| Compound | Symmetry | Theory | Result | experimental value |
|---|---|---|---|---|
| ScTiV2O6 | No. 146 | r2SCAN+U | critical temperature for antiferromagnetic order 78 K; magnetic transition temperature (MFA) 131 K; paramagnetic Curie temperature θp 39 K; magnon bandwidth 68 meV; maximum spin-wave velocity 4.9 km/s; minimum magnon velocity v_min 3.6 km/s | - |
| GdCrOS2 | No. 12 | r2SCAN meta-GGA | critical temperature for antiferromagnetic order 94 K; magnetic transition temperature (MFA) 163 K; paramagnetic Curie temperature θp 13 K; magnon bandwidth 59 meV; maximum spin-wave velocity 1.7 km/s | - |
| Sc2ZrFe | No. 44 | r2SCAN meta-GGA | critical temperature for antiferromagnetic order 312 K; magnetic transition temperature (MFA) 454 K; paramagnetic Curie temperature θp 246 K; magnon bandwidth 216 meV; maximum spin-wave velocity 45 km/s | - |
| TiCoPtZn | No. 216 | r2SCAN meta-GGA | critical temperature for antiferromagnetic order 453 K; magnetic transition temperature (MFA) 604 K; magnon bandwidth 476 meV; maximum spin-wave velocity 83 km/s | - |
| Ag3Fe(AsO4)2 | No. 12 | r2SCAN+U | critical temperature for antiferromagnetic order 5.9 K; magnetic transition temperature (MFA) 35 K; paramagnetic Curie temperature θp -41 K | - |
| PtRuO4 | No. 14 | r2SCAN meta-GGA | critical temperature for antiferromagnetic order 295 K; magnetic transition temperature (MFA) 403 K; paramagnetic Curie temperature θp -326 K; magnon bandwidth 141 meV; maximum spin-wave velocity 56 km/s; minimum magnon velocity v_min 37 km/s | - |
| TiNbO4 | P-1 | r2SCAN+U | critical temperature for antiferromagnetic order 9.5 K; magnetic transition temperature (MFA) 77 K; paramagnetic Curie temperature θp -62 K; magnon bandwidth 25 meV; maximum spin-wave velocity 9.6 km/s; minimum magnon velocity v_min 2.3 km/s | - |
| Y2MgRhO6 | No. 14 | r2SCAN meta-GGA | critical temperature for antiferromagnetic order 40 K; magnetic transition temperature (MFA) 52 K; paramagnetic Curie temperature θp 12 K; magnon bandwidth 36 meV; maximum spin-wave velocity 9.4 km/s; minimum magnon velocity v_min 4.7 km/s | - |
| Li3Ni2CoO6 | No. 12 | r2SCAN+U | critical temperature for antiferromagnetic order 44 K; magnetic transition temperature (MFA) 57 K; paramagnetic Curie temperature θp 24 K; magnon bandwidth 48 meV; maximum spin-wave velocity 7.1 km/s; minimum magnon velocity v_min 4.5 km/s | - |
| RaGdCuS3 | No. 63 | r2SCAN meta-GGA | critical temperature for antiferromagnetic order 1.9 K; magnetic transition temperature (MFA) 4.9 K; paramagnetic Curie temperature θp -6.0 K; magnon bandwidth 0.36 meV; maximum spin-wave velocity 0.20 km/s | - |
| Tl3Mn2PaS6 | No. 12 | r2SCAN meta-GGA | critical temperature for antiferromagnetic order 20 K; magnetic transition temperature (MFA) 49 K; paramagnetic Curie temperature θp -65 K; magnon bandwidth 5.2 meV; maximum spin-wave velocity 3.4 km/s | - |
| KRuO4 | I41/a | r2SCAN meta-GGA | critical temperature for antiferromagnetic order 24 K; magnetic transition temperature (MFA) 37 K; paramagnetic Curie temperature θp -36 K; magnon bandwidth 21 meV; maximum spin-wave velocity 10 km/s; minimum magnon velocity v_min 6.6 km/s | Néel temperature 22.4 K, Curie-Weiss temperature -77 K (from the magnetic susceptibility, on a powder) |
| MnN4H8Cl2 | No. 12 | r2SCAN+rVV10 | critical temperature for antiferromagnetic order 1.4 K; magnetic transition temperature (MFA) 3.9 K; paramagnetic Curie temperature θp -6.9 K; magnon bandwidth 0.55 meV; maximum spin-wave velocity 0.50 km/s | - |
| MgTi2FeIr2Ga2 | No. 115 | r2SCAN meta-GGA | critical temperature for antiferromagnetic order 639 K; magnetic transition temperature (MFA) 814 K; magnon bandwidth 273 meV; maximum spin-wave velocity 61 km/s | - |
| zinc-blende CoO | - | r2SCAN meta-GGA | critical temperature for antiferromagnetic order 55 K; magnetic transition temperature (MFA) 159 K; paramagnetic Curie temperature θp -568 K | CoO (MgO type, Fm-3m): Curie-Weiss temperature -330 K; CoO (rocksalt, Fm-3m): Néel temperature 293 K (bulk) |
| MnIn2SeS3 | No. 1 | r2SCAN+rVV10 | critical temperature for antiferromagnetic order 16 K; magnetic transition temperature (MFA) 27 K; paramagnetic Curie temperature θp -42 K; magnon bandwidth 3.6 meV; maximum spin-wave velocity 2.8 km/s; minimum magnon velocity v_min 0.47 km/s | MnIn2SeS3 (spinel, Fd-3m): Curie-Weiss temperature -108 K (magnetic susceptibility) |
| NaFeO2 | P41212 | r2SCAN meta-GGA | critical temperature for antiferromagnetic order 922 K; magnetic transition temperature (MFA) 1450 K; paramagnetic Curie temperature θp -1390 K; magnon bandwidth 164 meV; maximum spin-wave velocity 49 km/s | NaFeO2 (β, Pna21): Néel temperature 723 K (weak ferromagnetism sets in at same temperature) |
| Y2MnCuC | No. 123 | r2SCAN meta-GGA | critical temperature for antiferromagnetic order 893 K; magnetic transition temperature (MFA) 1330 K; magnon bandwidth 415 meV; maximum spin-wave velocity 73 km/s | - |
| AlVAsO6 | P42nm | r2SCAN+U | critical temperature for antiferromagnetic order 22 K; magnetic transition temperature (MFA) 30 K; paramagnetic Curie temperature θp -31 K; magnon bandwidth 17 meV; maximum spin-wave velocity 10 km/s; minimum magnon velocity v_min 5.2 km/s | - |
| GdI3 | No. 12 | r2SCAN+rVV10 | critical temperature for antiferromagnetic order 1.8 K; magnetic transition temperature (MFA) 3.7 K; paramagnetic Curie temperature θp -4.3 K; magnon bandwidth 0.28 meV; maximum spin-wave velocity 0.13 km/s; minimum magnon velocity v_min 0.04 km/s | - |
| NaVH3BP2O10 | C2/c | r2SCAN+U | critical temperature for antiferromagnetic order 1.8 K; magnetic transition temperature (MFA) 2.9 K; paramagnetic Curie temperature θp -2.8 K; magnon bandwidth 0.78 meV; maximum spin-wave velocity 0.50 km/s; minimum magnon velocity v_min 0.13 km/s | - |
| CuC2O2N2H10Cl2 | No. 2 | r2SCAN+rVV10 | critical temperature for antiferromagnetic order 7.2 K; magnetic transition temperature (MFA) 28 K; paramagnetic Curie temperature θp -25 K; magnon bandwidth 16 meV; maximum spin-wave velocity 14 km/s | - |
| RuHCl6 | C2/m | r2SCAN+rVV10 | critical temperature for antiferromagnetic order 82 K; magnetic transition temperature (MFA) 113 K; paramagnetic Curie temperature θp -133 K; magnon bandwidth 20 meV; maximum spin-wave velocity 13 km/s; minimum magnon velocity v_min 7.6 km/s | - |
| RbKAgF6 | No. 8 | r2SCAN meta-GGA | critical temperature for antiferromagnetic order 3.4 K; magnetic transition temperature (MFA) 8.4 K; paramagnetic Curie temperature θp -9.5 K; magnon bandwidth 4.6 meV; maximum spin-wave velocity 3.7 km/s | - |